{"formula": "orthorhombic TcTi4Si2B", "sg": "No. 46", "xc": "DFT (r2SCAN)", "net spin moment [μB per atom]": 0.00}
{"formula": "tetragonal Zn2TeS", "sg": "No. 115", "xc": "DFT-LDA", "mean atomic volume [Å³ per atom]": 22.5}
{"formula": "MgFeF6", "sg": "P-1", "xc": "r2SCAN+U", "largest atomic magnetic moment [μB]": 3.32, "saturation magnetisation μ_0M_s [T]": 0.00}
{"formula": "rhombohedral YTlS2", "sg": "No. 166", "xc": "DFT (PBEsol)", "polycrystalline shear modulus in the Voigt-Reuss-Hill approximation [GPa]": 29.43, "VRH Young's modulus [GPa]": 74.19, "elastic modulus C11 [GPa]": 92.44, "elastic modulus C12 [GPa]": 26.56, "elastic modulus C13 [GPa]": 33.95}
{"formula": "orthorhombic dihydrogen sulfide", "sg": "No. 57", "xc": "r2SCAN+D4", "net spin moment [μB per atom]": 0.00}
{"formula": "half-Heusler RuTaSb", "xc": "PET-OMAD-S (machine-learned potential)", "remark": "without LO-TO splitting", "maximum zone-center phonon frequency (no LO-TO splitting) [1/cm]": 217}
{"formula": "cubic Al4Rh3Ir", "sg": "No. 229", "xc": "PET-OMAD-S (machine-learned potential)", "B0 [GPa]": 200}
{"formula": "cubic SnAg2Cu", "sg": "No. 225", "case": "lattice fixed to that of LiAg2Sn", "xc": "WC", "calculated energy gap [eV]": 0.00}
{"formula": "tetragonal AlCuHf2", "sg": "No. 123", "case": "lattice fixed to that of Ti2CuAl", "xc": "DFT (PBEsol)", "elastic modulus C13 [GPa]": 181.2, "elastic modulus C33 [GPa]": 307.2, "elastic modulus C44 [GPa]": 138.2, "direction-averaged ωp [eV]": 4.788, "bare in-plane plasma frequency ωp,ab [eV]": 5.270, "orientation-averaged ρλ product [10⁻¹⁶ Ω m²]": 12.21}
{"formula": "cubic strontium hydride fluoride", "sg": "No. 216", "xc": "r2SCAN+rVV10", "net spin moment [μB per atom]": 0.00}
{"formula": "HgAsS3", "sg": "P-1", "xc": "r2SCAN+rVV10", "density [g/cc]": 5.25, "energy above the lowest-energy combination of other phases [meV atom⁻¹]": 51, "cohesive energy [eV atom⁻¹]": 2.72}
{"formula": "hexagonal Co3GaNb2", "sg": "No. 194", "xc": "DFT-LDA", "DOS within ~0.4 eV of EF [states/eV per atom]": 1.282}
{"formula": "B2 RhLu", "xc": "r2SCAN, for the best-conducting or the mean polarisation", "lowest plasmon energy (best-conducting or mean polarization) [eV]": 11.64}
{"formula": "V2Ga5Al", "sg": "P4/mmm", "xc": "DFT (r2SCAN)", "B0 [GPa]": 131}
{"formula": "rutile-type magnesium dihydride", "xc": "DFT (PBEsol)", "mean atomic volume [Å³ per atom]": 10.0, "experimental value": "volume = 10.27 Å³/atom (diffraction)"}
{"formula": "tetragonal BePtOs2", "sg": "No. 99", "xc": "time-dependent r2SCAN", "main peak position of the TDDFT energy-loss function [eV]": 30.2}
{"formula": "tetragonal Ti5N4H", "sg": "No. 87", "xc": "DFT (PBEsol)", "mean atomic volume [Å³ per atom]": 9.2}
{"formula": "orthorhombic Sn2CuEu", "sg": "No. 63", "xc": "DFT (r2SCAN)", "shear modulus μ [GPa]": 27, "Young modulus [GPa]": 69}
{"formula": "CdI2-type magnesium dibromide", "case": "2D slab, 3-layer-thick film", "xc": "PBE+D3", "cleaving energy [J/m^2]": 0.27}
{"formula": "hexagonal AlSrGe", "sg": "No. 187", "xc": "DFT (r2SCAN)", "net spin moment [μB per atom]": 0.00}
{"formula": "orthorhombic Co2BaRaO6", "sg": "No. 26", "xc": "DFT (r2SCAN)", "density [g/cc]": 6.11, "energy above the lowest-energy combination of other phases [meV atom⁻¹]": 126, "cohesive energy [eV atom⁻¹]": 4.89}
{"formula": "hexagonal GaInS2", "sg": "No. 187", "case": "neutral indium monovacancy, 32-atom simulation cell, with respect to the elemental phases", "xc": "PBE+D3(BJ)", "remark": "doubtful", "E_f [eV]": 2.88}
{"formula": "rhombohedral ZnBa3O4", "sg": "No. 160", "xc": "DFT (r2SCAN)", "mean atomic volume [Å³ per atom]": 20.1}
{"formula": "sulvanite NbCu3Te4", "sg": "No. 215", "xc": "DFT (r2SCAN)", "electronic contribution to the dielectric constant from r2SCAN": 8.96}